PET-MAD-S 1.6 (machine-learned potential) gives ZrSc₂Pt₃Pd₃In₃ in Imm2 an atomic volume of 17.6 Å^3/atom.
r2SCAN meta-GGA gives ScCr₂GeS₆ in R3 an electric field gradient V_zz at Sc of 0.51 ×10²¹ V/m², a (V_xx − V_yy)/V_zz at the Sc site of 0.00, a modulus of the scandium nuclear quadrupole coupling e²Qq/h of 2.69 MHz, a highest ν_NQR(Sc) of 0.576 MHz, an electric field gradient V_zz at Ge of 0.88 ×10²¹ V/m² and a (V_xx − V_yy)/V_zz at the Ge site of 0.00.
As measured, PdCu (Pm-3m) has a formation enthalpy of -25.3 kJ/mol, or -0.131 eV/atom. optB88-vdW gives B2 PdCu in Pm3̄m an E_form of -0.11 eV/atom.
HSE06 hybrid DFT predicts that KNiPO₄·H₂O in Pmn2₁ has an ion-clamped dielectric constant of 2.64, a real part of the refractive index of 1.63, a linear birefringence of 0.057, a sub-bandgap reflectance of 0.057 and an electronic contribution to the polarizability of 9.08 Å³ per formula unit.